Computed values

HgZn2Te3 (Cc) | GW (G0W0 from r2SCAN) | calculated VBM–CBM gap: 1.56 eV
Al4CuInO8 (R3m, #160), fixed CuAl4GaO8 cell | hybrid DFT (HSE06) | calculated VBM–CBM gap: 2.36 eV
CaCl2N2 (C2/m, #12), +2.4% biaxial strain parallel to (001) | r2SCAN+D3(BJ) | calculated VBM–CBM gap: 6.03 eV
Ni3Si2Zn (P1, #1) | hybrid DFT (HSE06) | calculated VBM–CBM gap: 0.00 eV
Na2O6SnTe (P-31c, #163) | hybrid DFT (HSE06) | calculated VBM–CBM gap: 4.28 eV
Br8Ce3Cs2 (P-1, #2) | r2SCAN+U | calculated VBM–CBM gap: 0.27 eV
Ga3Nb2Ni (P6_3/mmc, #194) | DFT (r2SCAN) | calculated VBM–CBM gap: 0.00 eV
Cr3N (P6_322, #182), (11-20) surface plane, slab thickness = 6.9 Å | HSE12s | calculated VBM–CBM gap: 0.00 eV
Mg2N6TaZr3 (C2/m, #12) | DFT (r2SCAN) | calculated VBM–CBM gap: 0.00 eV
BiMnO3 (Pm-3m, #221) | r2SCAN+rVV10 | calculated VBM–CBM gap: 0.00 eV; vs observed: BiMnO3 (monoclinic distorted perovskite, C2/c): band gap = 0.9 eV (powder, soft X-ray emission and absorption)
BiTiOsO6 (P1) | hybrid DFT (HSE06) | calculated VBM–CBM gap: 2.10 eV
Ba2PbSrTe4 (P2/m, #10) | hybrid DFT (HSE06) | calculated VBM–CBM gap: 2.65 eV